Hg4 Se6 Si1 (space group Cc) by r²SCAN+rVV10 -> effective mass of electrons 0.09 m0
molybdenum nickel boride (Mo2NiB2) (space group Immm) by DFT (r2SCAN) -> ρ (I ∥ a) at 300 K 25 μΩ-cm, electrical resistivity along the b axis at 300 K 22 μΩ-cm, electrical resistivity along the c axis at 300 K 25 μΩ-cm [measured: resistivity = 41.5 μΩ cm]
intermetallic YNi4Sn (space group F-43m) by DFT (r2SCAN) -> unscreened plasma frequency 3.03 eV, rms electron group velocity at EF 2.54 ×10⁵ m/s, ρ·λ 14.8 ×10⁻¹⁶ Ω m²
Cm3CoAl3Ge2 (space group P-62m) by DFT (r2SCAN) -> imaginary part of the interband dielectric function at 3 eV 21, imaginary part of the interband dielectric function at 5 eV 10
magnesium indium aluminum oxide (MgInAlO4) (space group P4_122) by DFT (r2SCAN) -> position of the strongest Raman peak 750 cm-1, percentage share of the strongest Raman line in the spectrum's area 56, Raman efficiency dS/dΩ of the most intense line 170 ×10⁻⁹ per cm per sr, sum of the scattering efficiencies of all Raman lines 300 ×10⁻⁹ per cm per sr, average electronic contribution to the dielectric constant 3.52
amorphous Ge29As22Sb19Te30 by r²SCAN+rVV10 (remark: a learned potential made the glass; this method failed its lab check; its conductivities tend to be low) -> Allen–Feldman thermal conductivity κAF at T = 100 K 0.149 W/mK, Allen–Feldman thermal conductivity κAF at T = 150 K 0.156 W/mK, Allen–Feldman thermal conductivity κAF at T = 200 K 0.159 W/mK, Allen–Feldman thermal conductivity κAF at T = 250 K 0.160 W/mK, Allen–Feldman thermal conductivity κAF at T = 400 K 0.162 W/mK, Allen–Feldman thermal conductivity κAF at T = 500 K 0.162 W/mK
LiNiSn (space group P63/mmc) by DFT (r2SCAN) -> computed energy gap 0.00 eV
Mo1 Se1 Te1 (space group R3m) by r²SCAN and r²SCAN+rVV10 -> max. EO coefficient rij 8.00 pm/V, largest EO figure of merit n³r 178 pm/V, maximum electro-optic figure of merit n³r/ε (ε along the field) 22.0 pm/V
rhodium monophosphide (RhP) (space group Pnma) by hybrid DFT (HSE06) -> computed energy gap 0.00 eV [measured: RhP (phase not stated): band gap = 0 eV (a metal, no gap)]
intermetallic Rh2Pt6Zn (space group P4_2/mnm) by DFT (r2SCAN) -> reflectance at 450 nm 68 %, reflectance at 550 nm 73 %, reflectance at 633 nm 74 %, reflectance at 650 nm 74 %
calcium ruthenium iridium germanide (CaRuIrGe2) (space group I-4m2) by DFT (r2SCAN) -> elastic constant C11 229 GPa, elastic constant C12 84.1 GPa, elastic constant C13 78.4 GPa, elastic constant C33 175 GPa, elastic constant C44 55.4 GPa, elastic constant C66 94.7 GPa
LiYbCd (space group P-6m2), -3% uniaxial strain along [11-20] by DFT (r2SCAN) -> electronic density of states near the Fermi level (within about 0.2 eV) 0.669 states/eV per atom, elastic strain energy 2.822 meV/atom, uniaxial tensile stress (negative in compression) -1.006 GPa
cesium potassium vanadium chloride (CsKV2Cl8) (space group R-3) by r²SCAN+U+rVV10 shifted to the HSE06 gap -> lowest photon energy with direct absorption coefficient α_dir ≥ 1 μm⁻¹ 3.63 eV, computed blueshift of the absorption onset from the bandgap 0.03 eV, lowest photon energy with direct absorption coefficient α_dir ≥ 10 μm⁻¹ 3.74 eV, α_direct at λ = 589 nm 0.00 per μm, ideal solar cell efficiency η (thickness L = 0.5 μm, direct absorption) 0.8 %
Bi3 Sb1 Te6 (space group P2_1/m), Te vacancy, 2e site (0.75, 0.25, 0.22) by r²SCAN+rVV10 with HSE06 band edges (remark: further charges may be stable) -> E_ZPL (electron capture, initial charge +1) 0.59 eV, dFC (electron capture, initial charge state +1) 0.27 eV, mean phonon energy of the q → q − 1 electron-capture transition with q = +1 9 meV, Huang–Rhys factor (lower bound) for electron capture in the +1 charge state 30.1, classical barrier for nonradiative electron capture in the +1 charge state 0.09 eV, emission peak energy for radiative electron capture in charge state +1 0.32 eV
Ag3 Se2 Ta1 Te2 (space group F-43m), (100) surface by r²SCAN+rVV10 (remark: may be polar) -> surface energy σ 0.51 J m-2
tantalum cobalt germanide (TaCoGe) (space group P4/nmm), uniaxial strain ∥ [001]: +1.5% by DFT (r2SCAN) -> electronic density of states near the Fermi level (within about 0.2 eV) 0.396 states/eV per atom, elastic strain energy 2.884 meV/atom, uniaxial tensile stress (negative in compression) 4.388 GPa
platinum indium germanide (Pt7InGe2) (space group I4/mmm) by DFT (r2SCAN) -> nearest-neighbour bond length d(Pt–Ge) 2.49 Å, nearest-neighbour bond length d(Pt–In) 2.86 Å
AgV2(PO4)3 (space group R-3c) by hybrid DFT (HSE06) -> largest unsigned sphere-projected magnetic moment among vanadium sites 0.81 μ_B
tetragonal CuAl2(101) deposited on orthorhombic CuSbS2(001) by r²SCAN+rVV10 -> closest atomic contact across the interface 2.28 Å, interface dipole Δ 0.102 eV
Br2 Cl4 Hf3 (space group P3m1), -2.25% equibiaxial strain in (0001) by rev-vdW-DF2 -> effective mass of electrons 0.49 m0
Ag2 S3 Si1 (space group P2_1/c) by Boltzmann equation in r²SCAN -> mean relative phonon linewidth at 300 K (r2SCAN) 16.6 %
intermetallic ErAgSn (space group P6_3mc) by hybrid DFT (HSE06) -> thermopower S (undoped, T = 300 K) -11 μV/K, thermopower S (undoped, T = 600 K) -20 μV/K, thermopower S (undoped, T = 900 K) -27 μV/K
Fe1 Li4 O6 Sb1 (space group C2) by r²SCAN+U -> E above hull 0.0 meV/atom, calculated density 4.48 g/cm3, SOC-corrected formation energy -2.052 eV/atom
Bi14 O36 Se5 (space group C2) by r²SCAN shifted to the HSE06 gap + SOC -> lowest photon energy with direct absorption coefficient α_dir ≥ 1 μm⁻¹ 3.77 eV, computed blueshift of the absorption onset from the bandgap 0.30 eV, lowest photon energy with direct absorption coefficient α_dir ≥ 10 μm⁻¹ 4.22 eV, α_direct at λ = 589 nm 0.00 per μm, ideal solar cell efficiency η (thickness L = 0.5 μm, direct absorption) 0.5 %
chromium vanadium oxide (CrV16O41) (space group Pmm2) by r²SCAN+U+rVV10 -> E above hull 62 meV/atom, calculated density 3.56 g/cm3
Mg1 Mn1 O7 P2 (space group P-1) by r²SCAN+U -> elastic constant C24 -8.4 GPa, elastic constant C25 7.2 GPa, elastic constant C26 3.5 GPa, elastic constant C34 -10.8 GPa, elastic constant C35 3.6 GPa, elastic constant C36 -17.4 GPa
rubidium silver vanadium sulfide (Rb2AgVS4) (space group Fddd) by DFT-PBE -> a-axis length 5.835 Å, b 13.737 Å, c-axis length 23.777 Å [measured: a = 5.82, b = 13.359, c = 23.184 Å (diffraction, on the paper's own axes)]
C4 Cs2 N4 Pt1 (space group Imma) by DFT (r2SCAN) -> mean atoms-in-molecules (AIM) basin volume for Cs 37.0 Å^3, mean atoms-in-molecules (AIM) basin volume for Pt 23.8 Å^3, mean atoms-in-molecules (AIM) basin volume for C 11.7 Å^3, mean atoms-in-molecules (AIM) basin volume for N 22.8 Å^3
As1 Ca1 F1 Mg1 O4 (space group C2/c), Sb at the As position, 1 of 4 replaced by PET-OMat-S (machine-learned potential) -> substitutional energy 0.95 eV
intermetallic Ru2GaAl (space group P4/mmm) by DFT (r2SCAN) -> visible light transmission (VLT) through a 10 nm film 59 %, energy width ΔE of the hyperbolic window 0.00 eV, mean imaginary dielectric constant ε₂ due to interband transitions at wavelengths of 800 to 2500 nm 9.9
F1 Li2 O2 Rh1 (space group P-3m1) by PET-OMat-S (machine-learned potential) -> lowest optical phonon frequency at Γ (imaginary shown as negative) 107.1 cm-1
sodium platinum germanide (NaPt5Ge2) (space group Immm) by DFT (r2SCAN) -> unscreened plasma frequency 4.31 eV, rms electron group velocity at EF 6.06 ×10⁵ m/s, ρ·λ 18.8 ×10⁻¹⁶ Ω m², minimum plasma frequency 3.67 eV, maximum Drude plasma frequency 5.28 eV, ρλ along the most favorable axis 13.5 ×10⁻¹⁶ Ω m²